DFT results

| Compound | Symmetry | System | Method | Remark | Result | experiment |
|---|---|---|---|---|---|---|
| tetragonal yttrium dicarbide | I4/mmm, tetragonal | - | DFT (PBEsol) | - | lowest optical-branch frequency at the BZ center (negative for an imaginary mode) 339.7 cm^-1 | - |
| ZrAuCuZn | F4̄3m, cubic | - | PET-OMat-S (machine-learned potential) | - | lowest optical-branch frequency at the BZ center (negative for an imaginary mode) 99.49 cm^-1 | - |
| KBrCl₂ | R3̄m, rhombohedral | - | r2SCAN meta-GGA | - | lowest optical-branch frequency at the BZ center (negative for an imaginary mode) 57.96 cm^-1; ⟨ε∞⟩ 3.192; long-wavelength refractive index n∞ averaged over polarisation directions 1.787; optical anisotropy Δn (ne − no) 0.610 | - |
| h-BN | P63/mmc | +0.5% uniaxial strain along [11-20] | rev-vdW-DF2 | - | lowest optical-branch frequency at the BZ center (negative for an imaginary mode) 48.81 cm^-1; average κL at 300 K 247.7 W/mK; phonon thermal conductivity perpendicular to the c-axis at 300 K 368.3 W/mK; lattice thermal conductivity parallel to c (300 K) 6.416 W/mK; average κL at 300 K (isotopically pure) 297.6 W/mK | unstrained BN (P63/mmc): thermal conductivity = 3.3 W/(m K) (along c, 295 K, thermoreflectance); unstrained BN (hexagonal, P63/mmc): thermal conductivity = 60 W/(m K) (ceramic), thermal conductivity = 400 W/(m K) (in the basal plane) |
| MgScAlS4 | Imma | - | PET-OMAD-S (machine-learned potential) | - | lowest optical-branch frequency at the BZ center (negative for an imaginary mode) 108.4 cm^-1; average κL at 300 K 9.539 W/mK; average κL at 300 K (isotopically pure) 9.600 W/mK | - |
| Heusler ZrRu₂Sn | - | +1% biaxial strain in the (001) plane | rev-vdW-DF2 | - | lowest optical-branch frequency at the BZ center (negative for an imaginary mode) 175.7 cm^-1 | - |
| Ca₂Ga₃Al | Cm, monoclinic | - | r2SCAN meta-GGA | - | lowest optical-branch frequency at the BZ center (negative for an imaginary mode) 103.9 cm^-1 | - |
| SrHOI | P6₃mc, hexagonal | -3% biaxial strain in the (0001) plane | r2SCAN+D4 | - | lowest optical-branch frequency at the BZ center (negative for an imaginary mode) 32.54 cm^-1; ⟨ε∞⟩ 3.383; long-wavelength refractive index n∞ averaged over polarisation directions 1.839; optical anisotropy Δn (ne − no) -0.013 | - |
| HfTeCl₂ | R3m, rhombohedral | - | r2SCAN meta-GGA | - | lowest optical-branch frequency at the BZ center (negative for an imaginary mode) 86.33 cm^-1 | - |
| stannite Cu₂HgSnTe₄ | - | +2.25% biaxial strain in the (001) plane | PET-MAD-S 1.6 (machine-learned potential) | - | lowest optical-branch frequency at the BZ center (negative for an imaginary mode) 39.79 cm^-1 | - |
| Mn₆GaGe | P4/mmm, tetragonal | - | DFT (PBEsol) | not the ground state | lowest optical-branch frequency at the BZ center (negative for an imaginary mode) 122.7 cm^-1 | - |
| In5Ga2P7 | I-4m2 | on the lattice of In5Ga2As7 | r2SCAN meta-GGA | - | lowest optical-branch frequency at the BZ center (negative for an imaginary mode) 44.63 cm^-1 | - |
| WMoRuPt | Pmmm, orthorhombic | - | PET-MAD-S 1.6 (machine-learned potential) | - | lowest optical-branch frequency at the BZ center (negative for an imaginary mode) 73.90 cm^-1 | - |
| MnFe₂Al₃ | P4/mmm, tetragonal | - | r2SCAN meta-GGA | doubtful: it relaxed to a cell whose proportions differ from the given one's by over 8% | lowest optical-branch frequency at the BZ center (negative for an imaginary mode) 130.4 cm^-1 | - |
| BaAlP₂O₈ | P3̄m1, trigonal | - | HSE06 hybrid DFT | - | lowest optical-branch frequency at the BZ center (negative for an imaginary mode) 76.37 cm^-1 | - |
| CoCuGa₂ | I4̄m2, tetragonal | - | MACE-MPA-0 (machine-learned potential) | - | lowest optical-branch frequency at the BZ center (negative for an imaginary mode) 107.2 cm^-1 | - |
| Hf₂Mo₃Pt | R3̄m, rhombohedral | - | PET-OMAD-S (machine-learned potential) | - | lowest optical-branch frequency at the BZ center (negative for an imaginary mode) 89.58 cm^-1 | - |
| CaLaAuGa | F-43m | - | PET-OMat-S (machine-learned potential) | - | lowest optical-branch frequency at the BZ center (negative for an imaginary mode) 57.74 cm^-1 | - |
| Y₃LuB₄ | Cm, monoclinic | +1.6% biaxial strain in the (001) plane | DFT (PBEsol) | - | lowest optical-branch frequency at the BZ center (negative for an imaginary mode) 116.0 cm^-1 | - |
| ThO2 | Fm-3m | -2.25% uniaxial strain along [111] | DFT (PBEsol) | - | lowest optical-branch frequency at the BZ center (negative for an imaginary mode) 281.9 cm^-1; average κL at 300 K 19.10 W/mK; phonon thermal conductivity perpendicular to the c-axis at 300 K 18.37 W/mK; lattice thermal conductivity parallel to c (300 K) 20.56 W/mK; average κL at 300 K (isotopically pure) 19.12 W/mK | unstrained ThO2 (Fm-3m): thermal conductivity = 0.126 W/(cm K) (ceramic, 303 K, sintered, density 9.525 g/cm3, not porosity-corrected); unstrained ThO2 (cubic, Fm-3m): thermal conductivity = 10 W/(m K) (ceramic, 293 K) |
| Y₆InBiO₂ | Fm3̄m, cubic | - | DFT (PBEsol) | - | lowest optical-branch frequency at the BZ center (negative for an imaginary mode) 69.11 cm^-1 | - |
| Tl₂HgSiSe₄ | I4̄2m, tetragonal | -1.5% biaxial strain in the (100) plane | r2SCAN meta-GGA | - | lowest optical-branch frequency at the BZ center (negative for an imaginary mode) 18.79 cm^-1 | - |
| WNi6Zn | P4/mmm | +2% biaxial strain in the (001) plane | HSE06 hybrid DFT | - | lowest optical-branch frequency at the BZ center (negative for an imaginary mode) 122.6 cm^-1 | - |
| CdVPd₂ | P4/mmm, tetragonal | - | DFT (PBEsol) | - | lowest optical-branch frequency at the BZ center (negative for an imaginary mode) 97.19 cm^-1 | - |
| barium zinc oxide (BaZnO₂) | P3₁21, trigonal | - | r2SCAN meta-GGA | - | lowest optical-branch frequency at the BZ center (negative for an imaginary mode) 75.96 cm^-1; ⟨ε∞⟩ 3.873; long-wavelength refractive index n∞ averaged over polarisation directions 1.968; optical anisotropy Δn (ne − no) 0.012 | - |
| cobalt monosilicide (CoSi) | Pnma, orthorhombic | +1% uniaxial strain along [010] | GFN1-xTB (tight binding) | doubtful: it relaxed to a cell whose proportions differ from the given one's by over 8% | lowest optical-branch frequency at the BZ center (negative for an imaginary mode) 117.0 cm^-1 | - |
| In₄As₂NP | Cm, monoclinic | at 1 GPa | DFT (PBEsol) | - | lowest optical-branch frequency at the BZ center (negative for an imaginary mode) 28.95 cm^-1 | - |
| Ag₃Zn₂F₇ | I4/mmm, tetragonal | - | PET-MAD-S 1.6 (machine-learned potential) | - | lowest optical-branch frequency at the BZ center (negative for an imaginary mode) 21.88 cm^-1 | - |
| Cr3Co13 | Amm2 | - | PET-OMat-S (machine-learned potential) | - | lowest optical-branch frequency at the BZ center (negative for an imaginary mode) 108.9 cm^-1 | - |
| SrGeF6 | Fm-3m | - | BEEF-vdW | - | lowest optical-branch frequency at the BZ center (negative for an imaginary mode) -35.05 cm^-1 | - |
| Ru₂AlSi₂ | P3̄m1, trigonal | on the lattice of Co2AlSi2 | MACE-MPA-0 (machine-learned potential) | - | lowest optical-branch frequency at the BZ center (negative for an imaginary mode) 178.7 cm^-1 | - |
| CuYTe₂ | I4̄2d, tetragonal | - | PET-MAD-S 1.6 (machine-learned potential) | - | lowest optical-branch frequency at the BZ center (negative for an imaginary mode) 37.39 cm^-1 | - |